Laboratory data

PbO (litharge, P4/nmm, 4 atoms per cell) | experimental | conventional cell volume 79.62 Å³, or 19.90 Å³ per atom
K2PtCl4 (P4/mmm, Z = 1) | experimental | conventional cell volume 203.5 Å³, or 29.07 Å³ per atom
TiCd (P4/nmm, 4 atoms per cell, X-ray powder photographs) | experimental | conventional cell volume 75.51 Å³, or 18.88 Å³ per atom
MgO (Fm-3m, Z = 4, diffraction) | experimental | conventional cell volume 74.94 Å³, or 9.37 Å³ per atom
Ba6Ni5O15 (R32, hexagonal axes, Z = 3) | experimental | conventional cell volume 1090 Å³, or 13.97 Å³ per atom
NaF (cubic, Fm-3m, Z = 4) | experimental | conventional cell volume 98.61 Å³, or 12.33 Å³ per atom
Li5Sn2 (R-3m, hexagonal axes, Z = 3, single crystal, X-ray diffraction) | experimental | conventional cell volume 385.8 Å³, or 18.37 Å³ per atom
Gd2O2S (P-3m1, 5 atoms per cell, powder, XRD pattern fitting) | experimental | conventional cell volume 85.17 Å³, or 17.03 Å³ per atom
Cu2ZnSnS4 (kesterite, I-4, 16 atoms per cell) | experimental | conventional cell volume 319.3 Å³, or 19.95 Å³ per atom
BaGe3 (I4/mmm, 32 atoms per cell, 293 K, synchrotron powder XRD) | experimental | conventional cell volume 783.6 Å³, or 24.49 Å³ per atom
RbTcO4 (I41/a, 24 atoms per cell, diffraction) | experimental | conventional cell volume 448.9 Å³, or 18.70 Å³ per atom
SmVO3 (Pm-3m, Z = 1, diffraction) | experimental | conventional cell volume 58.86 Å³, or 11.77 Å³ per atom